* tetragonal Ag15Mg8GaSi8Se32 (space group P-4, #81): HSEsol calculated VBM–CBM gap 0.96 eV
* monoclinic Nb3Se5Cl7 (space group P21/m, #11), on the r2SCAN+rVV10 structure: HSE06 (remark: it relaxed far from the starting structure) calculated VBM–CBM gap 2.00 eV [expt.: band gap 1.49 eV (monoclinic, 300 K)]
* RuBiSb (space group P21/c), (010) surface, 13.6 Å film: HSE12s calculated VBM–CBM gap 0.32 eV
* rhombohedral As6WO12 (space group R-3, #148): HSE06 calculated VBM–CBM gap 3.81 eV
* trigonal magnesium cadmium zinc oxide MgCdZnO3 (space group P3m1, #156): r²SCAN calculated VBM–CBM gap 1.73 eV
* Rb2U2VS6 (space group C2/m): HSE06 calculated VBM–CBM gap 1.73 eV
* triclinic C22H26N4O2S2 (space group P-1, #2): HSE06 calculated VBM–CBM gap 3.65 eV
* KAgC2 (space group P4/mmm): HSE06 calculated VBM–CBM gap 3.32 eV
* triclinic C12H10I3N2Sb (space group P-1, #2): HSE06 calculated VBM–CBM gap 2.29 eV
* monoclinic scandium oxide Sc2O3 (space group C2/m, #12): r²SCAN calculated VBM–CBM gap 4.37 eV [expt.: Sc2O3 (Ia-3): band gap 5.7 eV]
* trigonal VMo2Se4Te2 (space group P3m1, #156): rev-vdW-DF2 calculated VBM–CBM gap 0.00 eV
* ZrAuIn (space group F-43m): TASK calculated VBM–CBM gap 0.74 eV
* tetragonal MgGa2SiN4 (space group I-42m, #121): DSH calculated VBM–CBM gap 4.75 eV
* BaAgSbSe3 (space group P21/m): HSE06 calculated VBM–CBM gap 1.30 eV
* monoclinic InGaAl2P3As (space group Cm, #8): WC calculated VBM–CBM gap 1.33 eV
* tetragonal lanthanum manganese copper germanide La2MnCu3Ge4 (space group P-4m2, #115): HSE06 calculated VBM–CBM gap 0.00 eV
* FeSi-type RuGe, +2% uniaxial strain along [111], other dimensions held: HSE12s calculated VBM–CBM gap 0.59 eV [expt.: unstrained RuGe (B20 cubic, P213): band gap 0.15 eV (ceramic, electrical resistivity)]
* monoclinic Ag2CdSiTe2S2 (space group C2, #5): r²SCAN calculated VBM–CBM gap 1.06 eV
* cubic francium rubidium protactinium telluride FrRbPa2Te6 (space group Fm-3m, #225): HSE06 calculated VBM–CBM gap 0.83 eV
* In2Ge2O7 (space group Fd-3m), +0.75% biaxial strain in the (111) plane: PBE0 calculated VBM–CBM gap 3.80 eV [expt.: unstrained In2Ge2O7 (C2/m): band gap 4.43 eV]
* SrLiAs (space group P63/mmc): r²SCAN+rVV10 calculated VBM–CBM gap 1.58 eV
* Mg2In2S2Se3 (space group P-3m1): DD-RSH-CAM calculated VBM–CBM gap 2.05 eV
* tetragonal SrSiAs2 (space group I-42d, #122): LDA calculated VBM–CBM gap 0.71 eV
* orthorhombic strontium lead telluride Sr2PbTe3 (space group Immm, #71): HSE06 calculated VBM–CBM gap 2.20 eV
* monoclinic Cd3ZnSe3Te (space group Cm, #8), -1.5% uniaxial strain along [100]: r²SCAN calculated VBM–CBM gap 0.96 eV
* trigonal Ir-Cu compound IrCu2 (space group P-3m1, #164): HISS calculated VBM–CBM gap 0.00 eV
* monoclinic barium iridium silicide BaIr2Si2 (space group P21/c, #14): HSE06 calculated VBM–CBM gap 0.00 eV
* triclinic Ge3Si13 (space group P1, #1): HSE06 calculated VBM–CBM gap 1.10 eV
* cubic ytterbium boride YbB6 (space group Pm-3m, #221): HSE06 calculated VBM–CBM gap 0.00 eV [expt.: band gap 0.3 eV (approximate, B 2p to Yb 5d)]
* orthorhombic Sr-Ca-Zn compound SrCa2Zn (space group Pnma, #62): r²SCAN calculated VBM–CBM gap 0.00 eV
* hexagonal Sc3Ru3Ge2P (space group P-62m, #189): HSE06 calculated VBM–CBM gap 0.00 eV
* monoclinic Sr2O(SO4) (space group C2/m, #12): r²SCAN0 calculated VBM–CBM gap 5.66 eV